{"formula": "YSi0.233Ga0.767", "sg": "Cmcm, no. 63", "case": "randomly mixed alloy", "xc": "r2SCAN meta-GGA", "volume [Å³ per atom]": 23}
{"formula": "tetragonal BaCo2B2", "sg": "I4/mmm, no. 139", "xc": "r2SCAN meta-GGA", "volume [Å³ per atom]": 15}
{"formula": "NaCP", "sg": "Cc", "xc": "PBEsol+D3(BJ)", "volume [Å³ per atom]": 19}
{"formula": "tetragonal Ti3WNi2", "sg": "P4/mmm, no. 123", "xc": "r2SCAN meta-GGA", "volume [Å³ per atom]": 14}
{"formula": "Hf5Mn4Ag", "sg": "P4/mmm", "xc": "r2SCAN meta-GGA", "volume [Å³ per atom]": 17}
{"formula": "orthorhombic Cs2RuO4", "sg": "Pnma, no. 62", "xc": "r2SCAN meta-GGA", "volume [Å³ per atom]": 23}
{"formula": "tetragonal NiO", "sg": "P42/mmc, no. 131", "xc": "DFT (PBEsol)", "volume [Å³ per atom]": 10, "measured": "NiO (Fm-3m): volume 9.11 Å³/atom (diffraction)"}
{"formula": "monoclinic LaBiO4", "sg": "C2/c, no. 15", "xc": "SevenNet-0+D3(BJ) (machine-learned potential)", "volume [Å³ per atom]": 15}
{"formula": "tetragonal Ru2TiSb", "sg": "I4/mmm, no. 139", "xc": "r2SCAN+rVV10", "volume [Å³ per atom]": 15}
{"formula": "Ba3ZrAs3", "sg": "Cmce", "xc": "r2SCAN+rVV10", "volume [Å³ per atom]": 34}
{"formula": "tetragonal Ca2CrO4", "sg": "I4/mmm, no. 139", "xc": "r2SCAN meta-GGA", "volume [Å³ per atom]": 12}
{"formula": "tetragonal ScAuF4", "sg": "P4/mmm, no. 123", "xc": "WC", "volume [Å³ per atom]": 13}
{"formula": "antiperovskite Sr3PbO", "sg": "Pm-3m, no. 221", "case": "(110) biaxial strain, ε = +1%", "xc": "r2SCAN+rVV10", "volume [Å³ per atom]": 28, "measured": "unstrained Sr3PbO (Pm-3m): volume 27.32 Å³/atom (diffraction)"}
{"formula": "Co7Ag", "sg": "Fmm2", "xc": "DFT (PBEsol)", "volume [Å³ per atom]": 11}
{"formula": "ZrTiSe6", "sg": "Pm", "xc": "optB88-vdW", "volume [Å³ per atom]": 24}
{"formula": "monoclinic Ba2SrCdS4", "sg": "P2/m, no. 10", "xc": "r2SCAN meta-GGA", "volume [Å³ per atom]": 28}
{"formula": "rhombohedral Rb3Na3CaBr8", "sg": "R-3m, no. 166", "xc": "r2SCAN+rVV10", "volume [Å³ per atom]": 34}
{"formula": "tetragonal BaPt2Zn2", "sg": "I4/mmm, no. 139", "xc": "r2SCAN+SOC", "volume [Å³ per atom]": 21}
{"formula": "Pt10GaSn", "sg": "P-1", "xc": "HSEsol", "volume [Å³ per atom]": 15}
{"formula": "tetragonal Mo3Cu2", "sg": "I4/mmm, no. 139", "xc": "r2SCAN meta-GGA", "volume [Å³ per atom]": 14}
{"formula": "tetragonal LiAlO2", "sg": "I-42d, no. 122", "xc": "r2SCAN meta-GGA", "volume [Å³ per atom]": 10, "measured": "LiAlO2 (P41212): volume 10.52 Å³/atom (diffraction)"}
{"formula": "Ca2IrAu", "sg": "P4/mmm", "xc": "r2SCAN meta-GGA", "volume [Å³ per atom]": 21}
{"formula": "Y3AlTe6", "sg": "R-3", "xc": "MACE-MPA-0 (machine-learned potential)", "volume [Å³ per atom]": 33}
{"formula": "monoclinic Ca5Si2O8F2", "sg": "P21/c, no. 14", "xc": "r2SCAN meta-GGA", "volume [Å³ per atom]": 14}
{"formula": "monoclinic Sr3PtAg", "sg": "P21/c, no. 14", "xc": "r2SCAN meta-GGA", "volume [Å³ per atom]": 34}
{"formula": "monoclinic Mg2Au6Sn", "sg": "C2/m, no. 12", "xc": "r2SCAN meta-GGA", "volume [Å³ per atom]": 18}
{"formula": "orthorhombic FeMn", "sg": "Pmma, no. 51", "xc": "MACE-MPA-0 (machine-learned potential)", "volume [Å³ per atom]": 10}
{"formula": "rhombohedral Rh4Sb4SeS3", "sg": "R3, no. 146", "case": "(0001) biaxial strain, ε = +3%", "xc": "r2SCAN meta-GGA", "volume [Å³ per atom]": 20}
{"formula": "orthorhombic La3Pd4Hg4", "sg": "Immm, no. 71", "xc": "SevenNet-0 (machine-learned potential)", "volume [Å³ per atom]": 24}
{"formula": "Co0.75Ni0.25Si", "sg": "P213", "case": "random alloy", "xc": "r2SCAN meta-GGA", "volume [Å³ per atom]": 11}
{"formula": "tetragonal InNbO4", "sg": "I41/a, no. 88", "xc": "SevenNet-0 (machine-learned potential)", "volume [Å³ per atom]": 12, "measured": "InNbO4 (P2/c): volume 11.96 Å³/atom (diffraction)"}
{"formula": "In2AsN", "sg": "P4/mmm", "case": "at 8 GPa", "xc": "DFT-LDA", "volume [Å³ per atom]": 16}